Simulation summary

crystal & space group & system & theory & remark & result & experimental value \\
\hline
cubic NbTaCu6Se8 & F-43m, cubic & antisite Cu on the Ta sublattice (Cu(Ta)) & r²SCAN with HSE06 band edges & - & no. of unpaired e⁻ (charge +1) 1; no. of unpaired e⁻ (charge -1) 3; no. of unpaired e⁻ (charge -2) 2 & - \\
monoclinic AlBiCl6 & P21/c, monoclinic & - & r²SCAN shifted to the HSE06 gap + SOC & - & direct absorption onset at α = 1 μm⁻¹ 4.26 eV; calculated offset of the absorption onset above the band gap 0.18 eV; direct absorption onset at α = 10 μm⁻¹ 4.28 eV; linear absorption coefficient (direct transitions, 589 nm) 0.00 per μm; ideal solar cell efficiency for a 0.5 μm thick absorber with direct absorption only 0.0 % & - \\
rhombohedral Al4PtCeGe2(10-14) slab & R-3m, rhombohedral & outermost layer Al, subsurface Al and Ge & r2SCAN & - & γ_surf 0.97 J/m² & - \\
tetragonal PdRb2I2Br4 & I4/mmm, tetragonal & hole carriers & r²SCAN + SOC & The undoped crystal's own electrons and holes change the coefficient by 10 μV/K or more up to 10¹⁸ per cm³ at 300 K, up to 10¹⁹ at 600 K and up to 10²⁰ at 900 K, and the second set's often at heavier doping and lower temperature too. Those values, of which some even have their sign reversed, hang on the gap, and on giving electrons and holes the same relaxation time. r2SCAN usually makes a gap too narrow. HSE06 gives these bands a gap of 0.85 eV & thermopower at 600 K for a doping level of 1e+18 cm⁻³ -273 μV/K; thermopower at 600 K for a doping level of 1e+19 cm⁻³ 86 μV/K; thermopower at 600 K for a doping level of 1e+20 cm⁻³ 249 μV/K; thermopower at 600 K for a doping level of 1e+21 cm⁻³ 103 μV/K & - \\
I41/amd Sn(110) on P21/m Bi2In4S9(001) & - & - & r²SCAN+rVV10 & this method failed a lab check: work of separation & ideal work of separation 0.57 J/m² & - \\
monoclinic ZnMnSr2O2Te2 & Cm, monoclinic & - & PBEsol & - & net magnetization 0.00 μB per atom & - \\
AgMg2InTe4 & I-42m & Mn on In's site & r²SCAN+rVV10, against HSE06's band edges & - & acceptor CTL w.r.t. VBM 0.25 eV; deepest defect level measured from the nearest band edge 0.25 eV; defect luminescence band maximum 1.70 eV; classical capture barrier height in the configuration coordinate diagram 7.12 eV & - \\
Pnma calcium stannate (010)/P-3m1 CaMg2Sb2(0001) interface & - & - & r²SCAN+rVV10 with HSE06 band edges & - & valence band offset (CaSnO3 relative to CaMg2Sb2) -3.53 eV; conduction band offset (CaSnO3 relative to CaMg2Sb2) -0.50 eV & - \\
monoclinic GaSr2SiN & P21/m, monoclinic & - & HSEsol & - & calculated smallest direct gap 1.295 eV & - \\
monoclinic SnK2Cl2I4 & C2/m, monoclinic & - & r2SCAN & doubtful & mean high-frequency relative permittivity 3.614; orientationally averaged refractive index in the long-wavelength limit 1.901 & - \\
Pd5SnAs & P4/mmm & (100) surface, ending in Pd3As over Pd2Sn & r2SCAN & - & work function Φ 4.77 eV & - \\
hexagonal AgPd3Mg5 & P63/mcm, hexagonal & - & r2SCAN & - & Bader volume averaged over Mg sites 6.1 Å^3; Bader volume averaged over Pd sites 33.3 Å^3; Bader volume averaged over Ag sites 23.1 Å^3 & - \\
MgRh2As & P4/mmm & - & r2SCAN & - & EFG tensor eigenvalue Vzz for Mg -1.95 ×10²¹ V/m²; (Vxx − Vyy)/Vzz at the Mg site 0.00; magnitude of CQ(Mg) 9.36 MHz; Mg NQR frequency ν_NQR (highest line) 2.81 MHz; EFG tensor eigenvalue Vzz for Rh -6.20 ×10²¹ V/m²; (Vxx − Vyy)/Vzz at the Rh site 0.53 & - \\
trigonal Cu2Mg2Sr3Sb4 & P-3m1, trigonal & hole carriers & r²SCAN + SOC & The undoped crystal's own electrons and holes change the coefficient by 10 μV/K or more up to 10¹⁸ per cm³ at 600 K and up to 10¹⁹ at 900 K, and the second set's often at heavier doping and lower temperature too. Those values hang on the gap, and on giving electrons and holes the same relaxation time. r2SCAN usually makes a gap too narrow. HSE06 gives these bands a gap of 0.60 eV & (PF/τ)_max (300 K) 2.5 ×10¹⁰ W/(m K² s); (PF/τ)_max (600 K) 6.8 ×10¹⁰ W/(m K² s); (PF/τ)_max (900 K) 13 ×10¹⁰ W/(m K² s) & - \\
tetragonal SnMgCuNaSe4 & I-4, tetragonal & - & HSE06 & - & formation energy from the elements -0.79 eV atom⁻¹ & - \\
rhombohedral FeCsF6 & R-3m, rhombohedral & in the unit cell of FrFeF6 & r2SCAN & without LO-TO splitting & highest optical phonon frequency at Γ 679 cm^-1 & - \\
triclinic Mo6NbS8 & P1, triclinic & - & PBEsol & - & calculated bandgap energy 0.00 eV & Mo6NbS8 (Chevrel phase, R-3): band gap = 0 eV (a metal, no gap) \\
cubic AlIrRhTi & F-43m, cubic & - & r2SCAN & - & mean Bader effective charge QB of Ti 1.57 e; mean Bader effective charge QB of Rh -1.30 e; mean Bader effective charge QB of Ir -2.29 e; mean Bader effective charge QB of Al 2.02 e & - \\
TiO2(B) & C2/m, monoclinic & - & r2SCAN & - & conduction-band density-of-states effective mass 3.0 m₀; effective conduction band density of states (300 K) 1.3e+20 per cm³; energy of the next conduction band above the lowest one 0.16 eV; hole mass 5.7 m₀; valence band DOS mass 9.0 m₀; valence-band effective DOS at 300 K 6.8e+20 per cm³ & TiO2 (anatase, I41/amd): hole mass = 0.8 m_e (298 K) \\
triclinic WCuO4 & P-1, triclinic & - & r²SCAN+U & - & calculated bandgap energy 2.41 eV & WCuO4 (triclinic, wolframite-related, P-1): band gap = 2.3 eV (300 K, optical absorption) \\
trigonal Zn2Rh3Sc & P-3m1, trigonal & - & r2SCAN & - & Bader volume averaged over Sc sites 9.2 Å^3; Bader volume averaged over Rh sites 17.8 Å^3; Bader volume averaged over Zn sites 11.4 Å^3 & - \\
trigonal Sr3P6O6N8 & P-3, trigonal & native N interstitial (N(i)), in equilibrium with the host's decomposition products & r²SCAN with HSE06 band edges & further charges may be stable & formation energy at the VBM for charge state +1 3.78 eV; formation energy at the VBM for charge state 0 5.64 eV; formation energy at the VBM for charge state -1 7.34 eV; formation energy at the VBM for charge state -3 11.71 eV & - \\
hexagonal Mo3BaAs3 & P63/m, hexagonal & - & r2SCAN & - & g(EF) 0.61 per eV per atom & - \\
monoclinic BaSnAs2O8(001) slab & C2/m, monoclinic & outermost layer half a plane of Ba, subsurface O & r2SCAN & - & calculated surface band gap 3.56 eV & - \\
hexagonal Ni7Mo & P-6m2, hexagonal & - & HISS & - & elastic constant C33 418.5 GPa; elastic constant C44 58.13 GPa; Poisson's ratio (Voigt–Reuss–Hill average) 0.349; vL (polycrystal) 6.020 km s⁻¹; S-wave velocity of the polycrystalline material 2.899 km s⁻¹; Debye temperature (elastic) 438.9 K & - \\
tetragonal ordered Cd0.5Hg0.5Te & P4/nmm, tetragonal & (4,4) superlattice & AM05 & - & atomic volume 27.3 Å³/atom & - \\
monoclinic LiCs2F3 & C2/m, monoclinic & - & r2SCAN & - & atomic volume 20.6 Å³/atom & - \\
zinc-blende GaAs & F-43m & In on Ga's site next to Sn on Ga's site & HSE06 & shallow levels aren't counted & sole stable charge state q 1 e & - \\
ScRh2B3 & Cmcm & - & r2SCAN & - & occupation n_3d per Sc atom 1.7; normalized first moment of the occupied Sc 3d projected density of states about EF -3.21 eV; occupation n_4d per Rh atom 8.1; normalized first moment of the occupied Rh 4d projected density of states about EF -3.49 eV; occupation n_2p per B atom 2.5; normalized first moment of the occupied B 2p projected density of states about EF -4.73 eV & - \\
orthorhombic SnMnMgO4 & Imma, orthorhombic & 600 K & r²SCAN+U & - & a-axis lattice thermal conductivity 7.3 W m⁻¹ K⁻¹; lattice thermal conductivity along [010] 9.1 W m⁻¹ K⁻¹; lattice thermal conductivity along the c axis 7.2 W m⁻¹ K⁻¹ & - \\
orthorhombic InCa3P3 & Pnma, orthorhombic & native In interstitial (In(i)) & r²SCAN with HSE06 band edges & - & (0/+1) CTL above the VBM 1.43 eV; (0/+1) CTL below the CBM 0.24 eV; (−3/−2) CTL above the VBM 1.53 eV; (−3/−2) CTL below the CBM 0.15 eV & - \\
rhombohedral Hf4SrS8 & R-3m, rhombohedral & - & r2SCAN & - & rigidity modulus 30.3 GPa; tensile modulus 74.1 GPa; Poisson coefficient 0.22; density 5.44 g/cm^3; incompressibility K 39.3 GPa; universal anisotropy 1.9 & - \\